| compound | space group | system | observed | functional | result |
|---|---|---|---|---|---|
| Ge2ICl3 | Cm | gap: HSE06, wavelength: 589, thickness: 500 | - | HSE06 (with r²SCAN's spin-orbit coupling added) | calculated band gap including spin-orbit coupling 1.66 eV; calculated difference between the minimum direct and fundamental band gaps including spin–orbit coupling 0.01 eV |
| chalcopyrite InGaP2 | I-42d | gap: HSE06, wavelength: 1550, thickness: 500 | InGaP2 (alloy, F-43m): band gap = 1.9 eV (295 K) | HSE06, changed by as much as spin-orbit coupling changes PBE's | calculated band gap including spin-orbit coupling 2.02 eV |
| PtI2 | P21/c | temperature: 300, carriers: electrons, doping: 19 | - | derived from HSE06 and from r²SCAN's bands with HSE06's correction to the gap (with spin-orbit coupling) | calculated band gap including spin-orbit coupling 1.46 eV |
| K4Nb3SbO12 | Cm | - | - | HSE06 | calculated band gap including spin-orbit coupling 3.53 eV |